{"formula": "AgSc₃N", "sg": "Pm-3m, No. 221", "case": "in the Sc₃InN lattice", "xc": "revPBE", "mean density of states in a window of roughly ±0.2 eV centred on EF [states/eV per atom]": 1.462}
{"formula": "CdCl2", "sg": "R-3m", "case": "+2.4% uniaxial strain along [11-20], other dimensions held", "xc": "HSE06@PBE", "calculated electronic band gap [eV]": 4.6, "measured": "unstrained CdCl2 (R-3m): band gap = 6.4 eV (single crystal, near-normal-incidence reflectance)"}
{"formula": "CdCSe₃", "sg": "R-3c, No. 167", "xc": "PBEsol", "remark": "without LO-TO splitting", "ω_max(Γ) [cm-1]": 781}
{"formula": "ordered Ba₀.₅Ca₀.₅TiN₂", "sg": "P4mm, No. 99", "xc": "r2SCAN", "formation energy [eV per atom]": -1.5}
{"formula": "BN", "sg": "F-43m", "case": "-0.5% biaxial strain in the (111) plane", "xc": "GW (G0W0 from PBE)", "calculated electronic band gap [eV]": 6.1, "measured": "unstrained BN (cubic, F-43m): band gap = 6.1 eV (single crystal, indirect, absorption onset, reflectance and transmittance)"}
{"formula": "CdAgLaSb₂", "sg": "P3m1, No. 156", "xc": "r²SCAN+rVV10", "atomic volume [Å³ per atom]": 28}
{"formula": "PdRb₂Se₂", "sg": "Immm, No. 71", "xc": "r²SCAN+rVV10", "min. optical phonon freq. [cm-1]": 55, "highest phonon frequency at Γ with the non-analytical term correction [cm-1]": 244}
{"formula": "Cu₄K₃F₁₃", "sg": "I4/mmm, No. 139", "xc": "r2SCAN", "volumetric mass density [g/cm³]": 4.20, "atomization energy per atom [eV per atom]": 3.59, "density of states at the Fermi level [per eV per atom]": 0.28}
{"formula": "GdN", "sg": "P6₃/mmc, No. 194", "xc": "r2SCAN", "net magnetization [μB per atom]": 3.5, "measured": "GdN (Fm-3m): saturation moment per atom = 3.3 μB (0 K)"}
{"formula": "Tl₃PS₄", "sg": "Cmcm, No. 63", "case": "non-spin-polarized", "xc": "r²SCAN+rVV10", "atomic volume [Å³ per atom]": 26, "measured": "Tl3PS4 (Pnma): volume = 26.53 Å³/atom (diffraction)"}
{"formula": "AgAsS₂", "sg": "R-3, No. 148", "xc": "r²SCANh", "calculated electronic band gap [eV]": 2.4, "measured": "AgAsS2 (C2/c): band gap = 1.95 eV (powder, diffuse reflectance absorption edge)"}
{"formula": "CaBeF4", "sg": "I41/amd", "xc": "r2SCAN", "net magnetization [μB per atom]": 0.0}